Pb$_2$SrBr$_6$ [C2/m, monoclinic] by r²SCAN+rVV10 => average Sr Bader charge 1.60 e, average Pb Bader charge 1.22 e, average Br Bader charge -0.67 e
AgMg$_2$Nd [Fm$\bar{3}$m, cubic] by r2SCAN => L* value 76, redness (a*) -7, b* -2, chroma in the CIE L*a*b* colour space 7
SnPd$_7$Sb$_2$Te$_2$ [I4/mmm, tetragonal] by r2SCAN => principal EFG component V$_{zz}$ at the Sn site 1.66 ×10²¹ V/m², EFG asymmetry (Sn) 0.00, principal EFG component V$_{zz}$ at the Sb site -18.9 ×10²¹ V/m², EFG asymmetry (Sb) 0.00, magnitude of the Sb quadrupole coupling constant 248 MHz, Sb NQR frequency ν$_{NQR}$ (highest line) 74.5 MHz
VCa$_5$O$_6$ [C2/m, monoclinic] by r²SCAN+U => computed band gap 2.38 eV
In0.125Al0.375Ga0.5N/In0.1875Ga0.8125N on GaN(0001) by HSE06 + spin-orbit coupling => conduction-band edge of In$_{0.1875}$Ga$_{0.8125}$N above that of In$_{0.125}$Al$_{0.375}$Ga$_{0.5}$N -0.570 eV, computed bandgap of In$_{0.1875}$Ga$_{0.8125}$N 2.39 eV
kesterite-type copper zinc germanium sulfide by r²SCAN+rVV10 => shear modulus 37 GPa, Young's modulus (Y) 98 GPa
Ag$_3$TlF$_7$ [Cm, monoclinic] by r2SCAN => computed E$_g$ (insulating spin channel) 1.11 eV
CaSbF$_5$ [P2$_1$/c, monoclinic] by r2SCAN => hole eff. mass (2° from c) 2.1 m_e, effective mass of holes in the b direction 2.5 m_e, effective mass of holes at 2° to the bc-plane normal 20 m_e
Tb$_2$SmPmN$_4$ [P2/m, monoclinic] by HSE06 (remark: 4f levels left out) => computed band gap 0.69 eV
perovskite CaSnO$_3$(010) covered by cubic MgAl$_2$O$_4$(100), coincidence cell 2 by r²SCAN+rVV10 => minimum interfacial distance 1.82 angstrom
CdZnTe2 [P3m1], holes by HSE06 + spin-orbit coupling => Seebeck coefficient (1e+18 cm⁻³ doping, 900 K) 584 uV/K, Seebeck coefficient (1e+19 cm⁻³ doping, 900 K) 389 uV/K, Seebeck coefficient (1e+20 cm⁻³ doping, 900 K) 214 uV/K, Seebeck coefficient (1e+21 cm⁻³ doping, 900 K) 79 uV/K
CsKBr2 [R-3m] by HSE06 => lowest zone-centre optic mode frequency (negative when imaginary) 56.84 cm-1
alpha-TeO2 [P41212] by r2SCAN (remark: signs depend on the cell's orientation) => piezoelectric constant e$_{14}$ 0.25 C/m² [observed: piezoelectric coefficient e14 0.216 C/m² (tetragonal, single crystal)]
SbBr$_4$ [P$\bar{4}$3m, cubic] by r²SCAN+rVV10 => heat of formation -0.42 eV atom⁻¹
Bi2Al4O9 [Pbam], interstitial Bi by r²SCAN with HSE06 band edges (remark: further charges may be stable) => number of unpaired electrons in the +3 charge state 0.00, number of unpaired electrons in the +2 charge state 1, number of unpaired electrons in the +1 charge state 0.00
Hf$_2$Sm$_2$O$_5$S$_2$ [I4/mmm, tetragonal] by r2SCAN (remark: 4f levels left out) => energy above the convex hull 0.0 meV atom⁻¹, mass per unit volume 7.16 g/cm3, heat of formation with spin-orbit effects included -3.400 eV atom⁻¹
Pt$_3$Ir$_3$Zr$_{10}$ [P$\bar{6}$2m, hexagonal] by r2SCAN => average Zr Bader charge 1.40 e, average Ir Bader charge -2.39 e, average Pt Bader charge -2.28 e
W$_2$SrO$_6$ [C2/m, monoclinic] by PET-MAD-S 1.6 (machine-learned potential) => bulk modulus K 112 GPa
Ni$_3$Cd$_2$Si [R$\bar{3}$m, rhombohedral] by r2SCAN => lowest zone-centre optic mode frequency (negative when imaginary) 115.7 cm-1
C18H12 [C2/c], at 1.5 GPa by r2SCAN => computed direct band gap 2.557 eV [observed: C18H12 (C2/c) at ambient pressure: optical gap 3.3 eV (20 K, transmission EELS)]
PdLaSi [I4$_1$md, tetragonal], under uniaxial strain of +2.25% in the [110] direction by HSE06 => N(E) within ~0.2 eV of E$_F$ 0.466 states/eV per atom, strain energy 3.217 meV atom⁻¹, σ (uniaxial, tension positive) 2.009 GPa
amorphous SrTiO3, Nb on Ti's site, mean over sites by HSE06 (remark: this method missed its lab check; a learned potential made the glass; only 2 of 6 sites gave a value) => vertical charge transition level above the VBM, charge -1 to 0 3.28 eV, vertical (Franck–Condon) -1 → 0 transition level below the CBM 1.62 eV
ReCaKO$_5$ [P4/nmm, tetragonal] by r2SCAN => heat of formation -2.35 eV atom⁻¹
CuBaBr$_4$ [I$\bar{4}$m2, tetragonal] by r²SCAN+rVV10 => shortest Cu–Br bond length 2.42 angstrom, shortest Ba–Br bond length 3.28 angstrom
bismuthinite (bismuth sulfide) [Pnma, orthorhombic] by PBE0 => heat of formation -0.36 eV atom⁻¹ [observed: formation enthalpy -143.1 kJ/mol (orthorhombic, 298 K)]
MgZnGeS4 [I-4] by HSE06 => computed band gap 3.55 eV
Ru$_2$MgSc$_3$ [P4/mmm, tetragonal] by r2SCAN => computed band gap 0.00 eV
SrCdCoF6 [P-31c] by r²SCAN+U => energy above the convex hull 54 meV atom⁻¹, mass per unit volume 4.46 g/cm3
GaCuCoMn [F$\bar{4}$3m, cubic] by r2SCAN => shortest Co–Ga bond length 2.54 angstrom, shortest Mn–Co bond length 2.54 angstrom, shortest Mn–Cu bond length 2.54 angstrom
SnSbO$_4$ [I4$_1$md, tetragonal] by r2SCAN => dip position in the reflection spectrum 440 nm, dip reflectivity R$_{dip}$ 6 %
Os$_3$Co [P$\bar{6}$m2, hexagonal] by PBEsol+DMFT at 600 K with a fixed double counting => DMFT magnetic-ion character of the band-edge states (lesser of the two edge values, 0 if there is no gap or a broad band defines it) 0.00 %
TiZr$_2$Ba$_3$O$_9$ [P$\bar{3}$m1, trigonal] by r²SCAN + spin-orbit coupling => r2SCAN+SOC band gap 2.98 eV